Computed values

r2SCAN+rVV10 gives Ra2Ca2Sb2O (#139) a ΔE_hull of 0.0 meV per atom, a crystal binding energy relative to isolated atoms of 4.14 eV/atom, a mass density of 5.96 g/cc and a SOC-corrected formation energy of -1.829 eV/atom.

r2SCAN+rVV10 predicts that C6H6NO8PrS (#2) has a highest phonon frequency ω_max of 3517 cm⁻¹, an ω_LO,max at Γ of 3517 cm⁻¹, an average phonon frequency of 913 cm⁻¹, an equivalent Debye temperature for the first phonon frequency moment of 1751 K, a widest phononic band gap of 1519 cm⁻¹ and a zero-point vibrational energy of 169.7 meV per atom.

r2SCAN+rVV10 predicts that BaSr2SiO (#123) has a CIE 1976 lightness of 67, a CIELAB red-green coordinate a* of 0.00, a CIELAB yellow-blue coordinate b* of -1 and a CIELAB chroma C* of 1.

r2SCAN+rVV10 gives a (210)-oriented surface of Cd4Te3Se (#215) (terminated by a half layer of TeSe over Cd, from the bulk band edges) a surface ionization potential (IP) of 5.98 eV.

PET-MAD-S 1.6 (machine-learned potential) gives SrAg2PbS4 (#121) a lowest zone-centre optic mode frequency (negative when imaginary) of 52.22 cm⁻¹.

DFT (r2SCAN) predicts that CuAuO2 (#98) has an on-site magnetic moment m_Cu of 0.36 μ_B and an on-site magnetic moment m_Au of -0.21 μ_B.

DFT (r2SCAN) predicts that GdSi2 (I41/amd) (remark: metallic, and in good metals electrons carry most of the heat) has a bulk/shear modulus ratio of 3.27, a speed of longitudinal sound waves of 4.55 km s⁻¹, a speed of sound (transverse waves) of 2.12 km s⁻¹, an average sound velocity of 2.39 km s⁻¹, a Debye temperature θ_D of 264 K and a glass limit of κ_lat of 0.68 W/mK.

PET-OMat-S (machine-learned potential) gives YGa2 (#141) an atomic volume of 21.3 Å3/atom. Experiment gives YGa2 (P6/mmm) a volume of 21.05 Å³/atom (diffraction).

hybrid DFT (HSE06) predicts that CsK2AlF6 (#14) has a computed direct band gap of 8.40 eV and a bandgap calculated with spin–orbit coupling (SOC) of 8.34 eV.

HSEsol predicts that Rb2PaCl6 (#225) has a computed band gap of 3.27 eV.

r2SCAN+rVV10 gives cubic NaCl(100) on a tetragonal AgIn5Se8(001) substrate, coincidence cell 2 a work of separation (WoS) of 0.235 J m⁻², a minimum distance across the interface d_min of 2.78 Å and an interface dipole of -0.312 eV.

DFT-LDA gives ZrAl3-type Pd3In (#139) a DOS within ~0.2 eV of E_F of 0.415 states/eV per atom.

SCAN predicts that CoAuAgIn (#119) (under 6 GPa pressure) has a DOS within ~0.4 eV of E_F of 0.333 states/eV per atom and a maximum local spin moment of 1.883 μ_B.

r2SCAN+rVV10 with HSE06 band edges gives the Ti(0001)/monolayer SnS contact (remark: the sheet didn't stay whole; this method failed a lab check: a barrier's change between two contacts, against spectra) an electron injection barrier of 1.034 eV and a hole injection barrier of 1.104 eV.

DFT (r2SCAN) predicts that Cu9(PO4)8 (#2) has a 3d-projected local density of states at the Fermi level per eV per copper atom of 0.28, a 3p-projected local density of states at the Fermi level per eV per phosphorus atom of 0.006 and a 2p-projected local density of states at the Fermi level per eV per oxygen atom of 0.12.

DFT (r2SCAN) predicts that Zr2CrMnFe2 (C2/m) (remark: doubtful) has a computed band gap of 0.00 eV.

hybrid DFT (HSE06) predicts that the (010) surface of La2PdNiCu (P21/m) (14.5 Å film) has a workfunction of 3.00 eV.

r2SCAN+rVV10 predicts that the (001) surface of BaZnBi2 (I4/mmm) (ending in half a plane of Ba over Bi) has a workfunction of 2.36 eV.

DFT (r2SCAN) gives CaAg6Ge2 (P4/mmm) (-1% biaxial strain in the (001) plane) an atomic volume of 18.9 Å3/atom.

DFT (r2SCAN) predicts that ScZrFeCo (#99) has a Sc 3d PDOS per atom integrated over occupied states of 1.9, a centroid of the occupied Sc 3d PDOS (E_F = 0) of -1.76 eV, a Zr 4d PDOS per atom integrated over occupied states of 3.3, a centroid of the occupied Zr 4d PDOS (E_F = 0) of -2.24 eV, a Fe 3d PDOS per atom integrated over occupied states of 7.0 and a centroid of the occupied Fe 3d PDOS (E_F = 0) of -1.48 eV.

r2SCAN+rVV10 predicts that PtAu2Bi6 (#162) has a formation energy of -0.03 eV/atom.

HSE06 + SOC predicts that p-type carriers in antifluorite disodium sulfide has a thermoelectric power (TEP) at 900 K with doping of 1e+18 per cubic centimetre of 906 μV K⁻¹, a thermoelectric power (TEP) at 900 K with doping of 1e+19 per cubic centimetre of 708 μV K⁻¹, a thermoelectric power (TEP) at 900 K with doping of 1e+20 per cubic centimetre of 510 μV K⁻¹ and a thermoelectric power (TEP) at 900 K with doping of 1e+21 per cubic centimetre of 312 μV K⁻¹.

r2SCAN + SOC gives HfZr2N4 (#63) (remark: The undoped crystal's own electrons and holes change the coefficient by 10 μV/K or more up to 10¹⁸ per cm³ at 300 K, up to 10¹⁹ at 600 K and up to 10²⁰ at 900 K, and the second set's often at heavier doping and lower temperature too. Those values, of which some even have their sign reversed, hang on the gap, and on giving electrons and holes the same relaxation time. r2SCAN usually makes a gap too narrow. HSE06 gives these bands a gap of 0.71 eV) a relaxation-time-normalized electrical conductivity of the undoped crystal parallel to the c axis at 300 K of 0.016 ×10¹⁸ per Ω m s, a relaxation-time-normalized electrical conductivity of the undoped crystal parallel to the c axis at 600 K of 0.58 ×10¹⁸ per Ω m s and a relaxation-time-normalized electrical conductivity of the undoped crystal parallel to the c axis at 900 K of 2.4 ×10¹⁸ per Ω m s.

r2SCAN+rVV10 gives C13H10ClNO (P21) a ΔE_hull of 238 meV per atom, a crystal binding energy relative to isolated atoms of 5.20 eV/atom and a mass density of 1.42 g/cc.

r2SCAN+rVV10 predicts that Ba3Sn2Bi2 (C2/m) has a 5d-projected local density of states at the Fermi level per eV per barium atom of 0.24, a 5s-projected local density of states at the Fermi level per eV per tin atom of 0.053, a 5p-projected local density of states at the Fermi level per eV per tin atom of 0.33, a 6s-projected local density of states at the Fermi level per eV per bismuth atom of 0.019 and a 6p-projected local density of states at the Fermi level per eV per bismuth atom of 0.16.

SevenNet-0 (machine-learned potential) gives YRu2In2C (#123) a lowest zone-centre optic mode frequency (negative when imaginary) of -50.49 cm⁻¹.

DFT (r2SCAN) gives P vacancy in zinc-blende GaP (F-43m) (remark: v_P can rearrange into a lower defect) a (+1/+3) charge transition level above the VBM of -0.11 eV and a (-1/+1) charge transition level above the VBM of 0.87 eV.

DFT (r2SCAN) predicts that Ni2PtGe4 (#166) has a Ge 4p PDOS per atom integrated over occupied states of 2.7 and a centroid of the occupied Ge 4p PDOS (E_F = 0) of -4.21 eV.

DFT (PBEsol) predicts that Ba2GaVO6 (Fm-3m) has a Poisson's ratio ν_H in the Hill approximation of 0.262, a polycrystalline longitudinal sound velocity of 6.632 km s⁻¹, a speed of sound (shear waves, polycrystal) of 3.767 km s⁻¹ and a Debye temperature Θ_D from the average sound velocity of 542.9 K.

r2SCAN+rVV10 gives Rb2CuHgCl6 (#139) a formation energy of -1.45 eV/atom.

r2SCAN+rVV10 gives Zn3Fe2Al4Te12 (#1) a modulus of rigidity of 19 GPa and a Young's modulus E of 49 GPa.

DFT (r2SCAN) predicts that SrNiRuAs2 (#119) has an on-site magnetic moment m_Ni of 0.26 μ_B and an on-site magnetic moment m_Ru of 0.19 μ_B.